{"compound": "V14RuAs", "space_group": "Pm-3m", "method": "r2SCAN", "volumetric mass density [g/cc]": 6.97, "E_hull (compound itself excluded from the hull) [meV/atom]": 48, "atomization energy per atom [eV/atom]": 4.84, "total density of states (TDOS) at EF [per eV per atom]": 1.12}
{"compound": "γ-titanium monoaluminide", "space_group": "No. 123", "method": "PBEsol", "elastic stiffness c13 [GPa]": 91.58, "elastic stiffness c33 [GPa]": 175.1, "elastic stiffness c44 [GPa]": 120.3, "ν (Hill average)": 0.254, "aggregate compressional wave velocity VP [km/s]": 7.391, "transverse sound velocity vt of the polycrystalline aggregate [km/s]": 4.246, "experiment": "TiAl (γ, P4/mmm): Poisson's ratio 0.238"}
{"compound": "body-centered cubic elemental potassium", "system": "-2.4% (110) biaxial strain", "method": "r2SCAN", "V/N [Å^3/atom]": 74.3, "experiment": "unstrained K (Im-3m): volume 71.77 Å³/atom (66 K, diffraction)"}
{"compound": "BaNiC2", "space_group": "P-6m2", "method": "r²SCAN+rVV10", "magnetic moment per atom [μ_B/atom]": 0.00}
{"compound": "GeSi3O8", "space_group": "P3", "system": "-1.6% uniaxial strain along [0001]", "method": "HSE06+D3(BJ)", "calculated band gap Eg [eV]": 6.61}
{"compound": "lithium copper oxide (LiCuO₂)", "space_group": "No. 227", "method": "r²SCAN+rVV10", "V/N [Å^3/atom]": 8.4}
{"compound": "magnesium nickel ruthenium boride (MgNi₂RuB₂)", "space_group": "No. 180", "system": "spin-restricted", "method": "r2SCAN", "elastic shear modulus [GPa]": 66.7, "Young's modulus [GPa]": 181}
{"compound": "Zr₂Mo₂CN", "space_group": "No. 119", "method": "PBE", "electronic DOS in a window of about ±0.2 eV centered on the Fermi energy [states/eV per atom]": 0.784}
{"compound": "scandium aluminum nitride (Sc₂AlN₃)", "space_group": "No. 12", "method": "MACE-MPA-0 (machine-learned potential)", "isotropic shear modulus μ (Hill approximation) [GPa]": 139.8, "polycrystalline Young's modulus (Hill) [GPa]": 345.5, "ν (Hill average)": 0.236, "aggregate compressional wave velocity VP [km/s]": 9.853, "transverse sound velocity vt of the polycrystalline aggregate [km/s]": 5.793, "Debye temperature from elastic constants [K]": 871.3}
{"compound": "LiSrSbS₃", "space_group": "No. 14", "system": "(010) facet, 12.4 Å slab", "method": "HSE06@PBE", "calculated band gap Eg [eV]": 1.98}
{"compound": "CaCN2", "space_group": "R-3m", "method": "r2SCAN", "volumetric mass density [g/cc]": 2.30, "E_hull (compound itself excluded from the hull) [meV/atom]": -453, "atomization energy per atom [eV/atom]": 5.84, "experiment": "density 2.29 g/cm³ (hexagonal, 298 K)"}
{"compound": "calcium tin fluoride (CaSn₃F₈)", "space_group": "No. 206", "method": "r²SCAN+rVV10", "volumetric mass density [g/cc]": 4.32, "E_hull (compound itself excluded from the hull) [meV/atom]": 23, "atomization energy per atom [eV/atom]": 4.53}
{"compound": "GaAl₂BN₄", "space_group": "No. 121", "method": "PBEsol", "mh* (harmonic average over directions) [m₀]": 0.600}
{"compound": "sodium zinc phosphide (NaZnP)", "space_group": "No. 194", "system": "temperature: 300", "method": "Boltzmann equation in PET-OMAD (on a structure that the potential relaxed and DFT didn't)", "average lattice thermal conductivity at 300 K from the Boltzmann transport equation with a machine-learned potential [W/m·K]": 3.00, "largest principal value of the lattice thermal conductivity tensor at 300 K (machine learning interatomic potential, phonon BTE) [W/m·K]": 3.80, "phonon thermal conductivity κph in the direction where it is lowest, from the Boltzmann equation with an ML potential at 300 K [W/m·K]": 1.20, "highest-to-lowest directional ratio of lattice thermal conductivity κl at 300 K obtained by solving the BTE with a machine learning potential (MLP)": 3.24, "orientation-averaged phonon thermal conductivity at 300 K excluding phonon-isotope scattering (BTE with MLIP force constants) [W/m·K]": 3.00, "average phonon broadening relative to mode frequency at 300 K from the BTE with a machine-learning force field [%]": 3.1}
{"compound": "LiWN2", "space_group": "P63/mmc", "method": "r2SCAN", "volumetric mass density [g/cc]": 9.46, "atomization energy per atom [eV/atom]": 5.47, "total density of states (TDOS) at EF [per eV per atom]": 0.44}
{"compound": "Li₃VO₄ (trilithium vanadate)", "space_group": "No. 218", "method": "r²SCAN+U", "enthalpy of formation [eV/atom]": -2.37}